{"formula": "ZnO (hexagonal, P63mc, 4 atoms per cell)", "source": "measured", "conventional cell volume": "47.58 Å³, or 11.90 Å³ per atom"}
{"formula": "Tm5Pd2In4 (Pbam, Z = 2, 295 K, powder XRD)", "source": "measured", "conventional cell volume": "508.9 Å³, or 23.13 Å³ per atom"}